{"compound": "Bi2GeO5", "space_group": "Cmc21", "experiment": "Bi2GeO5 (orthorhombic, Cmc21): optical gap = 3.35 eV (powder, nanostructure, from absorption edge near 370 nm, nanosheet microflowers, UV-vis diffuse reflectance)", "method": "hybrid DFT (HSE06)", "theoretical direct band gap [eV]": 3.87, "density [g/cm^3]": 7.96, "ΔE vs. competing phases [meV per atom]": 20}
{"compound": "lacunar spinel GaTa4Se8", "method": "DFT (r2SCAN)", "closest Ga–Se contact distance [angstrom]": 2.44, "closest Ta–Se contact distance [angstrom]": 2.53}
{"compound": "A15 Mo3Pt", "space_group": "Pm-3n, No. 223", "system": "(110)-oriented surface, half a plane of Mo termination above Mo and Pt", "method": "DFT (r2SCAN)", "surface energy σ [J/m^2]": 2.98}
{"compound": "Mn3Ti3Te2O16", "space_group": "Cm, No. 8", "method": "r2SCAN+U", "effective electron mass in the a direction [m₀]": 3.5, "effective mass of electrons along the crystallographic b axis [m₀]": 6.1, "electron effective mass perpendicular to the ab plane [m₀]": 27}
{"compound": "CrMn2Fe4", "space_group": "P1, No. 1", "method": "DFT (r2SCAN)", "bulk resistivity times mean free path along the axis where the product is largest [×10⁻¹⁶ Ω m²]": 27.1, "transport spin polarization [%]": 58}
{"compound": "SnS2 (stannic sulfide)", "space_group": "Pnnm, No. 58", "method": "MACE-MPA-0 (machine-learned potential)", "volume per atom [Å³/atom]": 26.8}
{"compound": "La4RhCu3", "space_group": "Pmm2, No. 25", "method": "DFT (r2SCAN)", "net magnetization [Bohr magnetons per atom]": 0.06}
{"compound": "CdIn2F4", "space_group": "I4/mmm, No. 139", "method": "DFT (r2SCAN)", "r2SCAN-calculated gap in the absence of spin-orbit effects [eV]": 0.93}
{"compound": "Au5Ag2", "space_group": "C2/c, No. 15", "method": "EAM (force field)", "wavenumber of the lowest-lying optical phonon at the Brillouin zone centre (negative if imaginary) [cm-1]": 52.02}
{"compound": "Mg2HgS3", "space_group": "Fdd2", "system": "electrons", "method": "r2SCAN with spin–orbit coupling", "(S²σ/τ)_max at T = 300 K [×10¹⁰ W/(m K² s)]": 2.1, "(S²σ/τ)_max at T = 600 K [×10¹⁰ W/(m K² s)]": 5.6, "(S²σ/τ)_max at T = 900 K [×10¹⁰ W/(m K² s)]": 9.8}
{"compound": "Ca3Zn", "space_group": "Pnma", "method": "DFT (PBEsol)", "wavenumber of the lowest-lying optical phonon at the Brillouin zone centre (negative if imaginary) [cm-1]": 46.10}
{"compound": "CuZn6Ga2", "space_group": "Immm, No. 71", "method": "DFT (r2SCAN)", "bare intraband plasma frequency ħω_p [eV]": 8.09, "lowest of the three principal unscreened plasma energies [eV]": 7.81, "lowest plasmon frequency [eV]": 12.53, "plasmonic FOM (−Re ε/Im ε) at 633 nm": 1.1, "percentage of solar radiation absorbed by an opaque slab [%]": 20, "VLT (10 nm film) [%]": 25}
{"compound": "InAs0.0625Sb0.9375/In0.75Al0.0625Ga0.1875Sb on InAs0.0625Sb0.9375(110)", "method": "HSE06 with spin–orbit coupling", "remark": "a layer has next to no gap", "conduction band step from InAs0.0625Sb0.9375 to In0.75Al0.0625Ga0.1875Sb [eV]": 0.066, "valence band step from In0.75Al0.0625Ga0.1875Sb to InAs0.0625Sb0.9375 [eV]": -0.033, "theoretical band gap of InAs0.0625Sb0.9375 [eV]": 0.004, "theoretical band gap of In0.75Al0.0625Ga0.1875Sb [eV]": 0.038}
{"compound": "Cm2AuP2O", "space_group": "C2/m", "method": "DFT (r2SCAN)", "Cm-6d N(E_F) in states per eV per Cm atom": 0.045, "Cm-5f N(E_F) in states per eV per Cm atom": 0.011, "Au 5d contribution to N(E_F) in states per eV per Au atom": 0.010, "P 3p contribution to N(E_F) in states per eV per P atom": 0.021, "O 2p contribution to N(E_F) in states per eV per O atom": 0.002}
{"compound": "PdNpI6", "space_group": "C2/m", "method": "r2SCAN+rVV10", "conduction-band effective mass [m₀]": 1.70}
{"compound": "CuAlSiSe4", "space_group": "I-4, No. 82", "system": "600 K", "method": "DFT (r2SCAN)", "third-order force as a percentage of the second-order force for classical thermal displacements": 25, "percentage contribution of four-phonon processes to the scattering of heat-carrying phonons": 16, "coherences' conductivity κ_C as a percentage of total lattice thermal conductivity": 5}
{"compound": "Li3Pd4Ga2", "space_group": "P-3m1, No. 164", "method": "DFT (r2SCAN)", "mean ε2 over 800–2500 nm (interband only, no Drude term)": 33}
{"compound": "NaBiCrMoO8", "space_group": "I-4, No. 82", "method": "DFT (r2SCAN)", "formation enthalpy [eV per atom]": -1.93}
{"compound": "FrMgCoF6", "space_group": "Imma", "method": "r2SCAN+U", "formation enthalpy [eV per atom]": -2.97}
{"compound": "Sr3PtAl3Ge2", "space_group": "P-62m, No. 189", "method": "DFT (r2SCAN)", "real part of the dielectric constant at a wavelength of 633 nm": 4.0, "imaginary dielectric function ε_2(633 nm)": 23}
{"compound": "NaZnCrO4", "space_group": "I-4, No. 82", "method": "r2SCAN+U shifted to the HSE06 gap", "refractive index in the long-wavelength limit": 1.82, "electronic part of the relative permittivity (ε_el)": 3.32, "n(589 nm)": 1.89, "optical birefringence (λ → ∞)": 0.028, "Δn(589 nm)": 0.049, "direct absorption onset at α = 1 μm⁻¹ [eV]": 2.61}
{"compound": "zinc-blende ZnSe", "space_group": "F-43m", "system": "-1.5% uniaxial strain along [001]", "experiment": "unstrained ZnSe (F-43m): electronic permittivity = 5.9, refractive index = 2.4 (infrared)", "method": "DFT (r2SCAN)", "wavenumber of the lowest-lying optical phonon at the Brillouin zone centre (negative if imaginary) [cm-1]": 204.7, "average ε_∞": 6.406, "n_avg (long-wavelength limit, mean over directions)": 2.531}
{"compound": "MnCoSb", "space_group": "P4/nmm, No. 129", "method": "DFT (r2SCAN)", "bare intraband plasma frequency ħω_p [eV]": 4.71, "lowest of the three principal unscreened plasma energies [eV]": 4.27, "lowest plasmon frequency [eV]": 15.29, "percentage of solar radiation absorbed by an opaque slab [%]": 47, "VLT (10 nm film) [%]": 33, "spectral width of the hyperbolic regime [eV]": 0.00}
{"compound": "Pt2FeAl", "space_group": "Pmmn, No. 59", "method": "DFT (r2SCAN)", "closest Pt–Al contact distance [angstrom]": 2.66, "closest Pt–Fe contact distance [angstrom]": 2.66}